Simulation summary

| compound | space group | system | theory | remark | result | expt. |
|---|---|---|---|---|---|---|
| Im-3m Nb(110) on Pnma TaVO5(100) | - | - | r2SCAN+rVV10 | this method failed a lab check: work of separation | work per unit area to separate the interface into two free surfaces 2.46 J m-2 | - |
| F12Na6Pt | P-1 | - | HSE06 | - | calculated direct gap E_g^dir 2.14 eV; calculated fundamental gap including spin–orbit effects 1.81 eV | - |
| SnZr2S3Se3 | P3m1 | - | r2SCAN+D3(BJ) | - | lowest zone-center optical phonon frequency (negative if imaginary) 20.46 cm⁻¹ | - |
| GeRhSc | Pnma | - | r²SCAN | - | unscreened plasma frequency 2.64 eV; RMS Fermi velocity 3.63 ×10⁵ m/s; electrical resistivity times electron MFP 27.0 ×10⁻¹⁶ Ω m²; lowest Drude plasma frequency 2.17 eV; ω_p,max 3.01 eV; resistivity scaling figure of merit ρλ for the best axis 20.5 ×10⁻¹⁶ Ω m² | - |
| K2TlBr3 | Immm | - | r2SCAN+rVV10 | - | maximum phonon frequency 161 cm⁻¹; ω_LO,max at Γ 161 cm⁻¹; arithmetic mean of the phonon frequencies 82 cm⁻¹; Debye temp. (from avg. phonon frequency) 158 K; largest frequency gap in the phonon band structure 12 cm⁻¹; zero-point energy correction 15.3 meV/atom | - |
| (110)-oriented CdS4SnTl2 surface | I-42m | - | r2SCAN+rVV10 | may be polar | surface formation energy 0.74 J m-2 | - |
| AgF3Zn | R-3c | - | r²SCAN | has imaginary modes | electronic contribution to the dielectric constant 2.86; refractive index 1.69; double refraction 0.007; R (below E_g) 0.066; electronic part of the polarisability (α_el) 5.67 Å³ per formula unit; maximum polar LO phonon wavenumber 479 cm⁻¹ | - |
| alpha-GeTe | R3m | - | r2SCAN+rVV10 | - | a-axis CTE at 300 K 17.2 ppm/°C; α_b (300 K) 17.2 ppm/°C; lattice thermal expansion coefficient (1/c)(dc/dT) at 300 K 8.1 ppm/°C | linear thermal expansion coefficient = 23 10⁻⁶/K (298 K) |
| CuAu-ordered GaAlAs2 | P-4m2 | Mg on Ga's site, in the growth that favours it most | r2SCAN with HSE06 band edges | - | E_form at the VBM (q = 0) 1.16 eV; E_form at the VBM (q = -1) 1.20 eV | - |
| (010)-oriented cryolite-type Cl6Na3Sc surface | - | - | r²SCAN | - | surface ionisation energy 7.64 eV | - |
| Al3In2P5 | I-4m2 | - | PET-MAD-S 1.6 (machine-learned potential) | - | volume per atom 22.5 Å³ per atom | - |
| CaK2MgSb2 | P-4m2 | temp. 600 K | r2SCAN+rVV10 | - | cubic-to-harmonic force ratio in percent at classical thermal displacements 28; 100 × τ_4ph⁻¹/τ_total⁻¹ for heat-carrying modes 17; percentage contribution of tunneling to thermal conductivity 10 | - |
| K5Np3O12 | P-62m | - | r2SCAN+U | - | Fermi-level density of states 0.71 per eV per atom | - |
| SnPt3S8 | - | sheet | HSE06 | - | lattice parameter along the a axis 3.559 Å; unit-cell parameter b 12.29 Å; out-of-plane distance between the outermost atoms 2.795 Å | - |
| CaO3Ti | R-3 | - | HSE06 | - | volume per atom 12.1 Å³ per atom | CaO3Ti (Pnma): volume = 11.17 Å³/atom (298 K, diffraction) |
| Al9SrY2 | R-3m | - | PBEsol | - | compression modulus 73 GPa | - |
| TiRe deposited on F-terminated diamond(110) | - | - | r²SCAN | - | interfacial energy σ -4.13 J m-2 | - |
| HfSe2 | R-3m | - | HSE06 + spin-orbit coupling | - | relaxation-time-normalized electrical conductivity of the undoped crystal parallel to the a axis at 600 K 0.0034 ×10¹⁸ per Ω m s; relaxation-time-normalized electrical conductivity of the undoped crystal parallel to the a axis at 900 K 0.092 ×10¹⁸ per Ω m s; intrinsic σ/τ along c at 600 K 0.00077 ×10¹⁸ per Ω m s; intrinsic σ/τ along c at 900 K 0.024 ×10¹⁸ per Ω m s | - |
| Ge4P4Ru | P1 | -2.25% uniaxial strain parallel to [100] | MS2 | doubtful: the k-points may have missed a band edge, or a crossing of bands | calculated band-gap energy 1.47 eV | - |
| C18H11BF2N2O2 | P21 | - | r2SCAN+rVV10 | - | C 2p orbital occupancy per atom 2.7; barycentre of the filled part of the C 2p band referenced to the valence band edge E_v -5.08 eV; H 1s orbital occupancy per atom 0.7; barycentre of the filled part of the H 1s band referenced to the valence band edge E_v -6.23 eV; B 2p orbital occupancy per atom 1.0; barycentre of the filled part of the B 2p band referenced to the valence band edge E_v -7.44 eV | - |
| F2NiO6S2 | P-3 | - | r2SCAN+U+rVV10 | - | exfoliation energy (E_exf) 12.6 meV Å⁻² | - |
| AlMg2Ni | P63/mmc | +0.75% uniaxial strain parallel to [1-100] | r²SCAN | - | volume per atom 16.7 Å³ per atom | - |
| BNiTi | Cmcm | - | r²SCAN | - | product of resistivity and electron mean free path along the least favourable axis 48.1 ×10⁻¹⁶ Ω m² | - |
| Al3GaN6Sc2 | P3m1 | - | PET-OMAD-S (machine-learned potential) | - | formation energy from the elements -1.36 eV per atom | - |